First-principles data

L21 SnNiCu₂; r²SCAN+D4; formation energy: 0.06 eV atom⁻¹ [experiment: SnNiCu2 (alloy, Fm-3m): formation enthalpy -56.39 kJ/mol (298 K, tin solution drop calorimetry)]
FeGe₄P₄ in P1; DFT (r2SCAN) (remark: without LO-TO splitting); ω_max(Γ): 419 cm^-1
SnRb₂Cl₆ in Fm-3m; AFQMC on cohesion (against r²SCAN+rVV10); auxiliary-field quantum Monte Carlo correction to the cohesive energy: -0.03 eV atom⁻¹
ordered ZnTe₀.₅Se₀.₅ in Cm, electrons as charge carriers; r²SCAN with spin–orbit coupling; Seebeck coefficient at 600 K and a carrier concentration of 1e+18 cm⁻³: -319 μV K⁻¹; Seebeck coefficient at 600 K and a carrier concentration of 1e+19 cm⁻³: -143 μV K⁻¹; Seebeck coefficient at 600 K and a carrier concentration of 1e+20 cm⁻³: -55 μV K⁻¹
PtTi in Pnma; DFT (r2SCAN); formation energy: -1.00 eV atom⁻¹
Bi₄GaLa₂ in P-4m2; r²SCAN+rVV10; average volume per atom: 30.9 Å^3/atom
V₂SnSrO₈ in P-3m1; DFT (PBEsol); lowest zone-center optical phonon frequency (negative if imaginary): -55.67 cm^-1; ⟨ε∞⟩: 3.672; n∞ (orientational average): 1.916; ne − no: -0.073
VMg₂K₃F₉ in P-3m1; r²SCAN+U; saturation magnetization: 0.18 T